Computed values

Experiment gives C6H8CoO4 (P2/c) a volume of 9.47 Å³/atom (295 K, diffraction). With r²SCAN+rVV10, we obtain for C6H8CoO4 (P2/c, No. 13) a volume of 9.0 A^3/atom.